First-principles data

- AlTi2O5 (Cmcm): DFT (r2SCAN) mean atomic volume 11 Å3/atom
- ordered Ba1.5Sr0.5PbO4 (Amm2), constrained to the Ba3SrSn2O8 lattice: hybrid DFT (HSE06) calculated lowest direct band-gap energy E_dir 2.626 eV
- KCuHfS3 (Cmcm): DFT (r2SCAN) calculated Eg 1.0 eV; vs lab value: optical gap 1.7 eV (roughly, at an unstated temperature, by diffuse reflectance, on a powder)
- Ca2MoN4Sr (Pbca): DFT (r2SCAN) average Bader charge of Sr 1.52 e, average Bader charge of Ca 1.49 e, average Bader charge of Mo 2.05 e, average Bader charge of N -1.64 e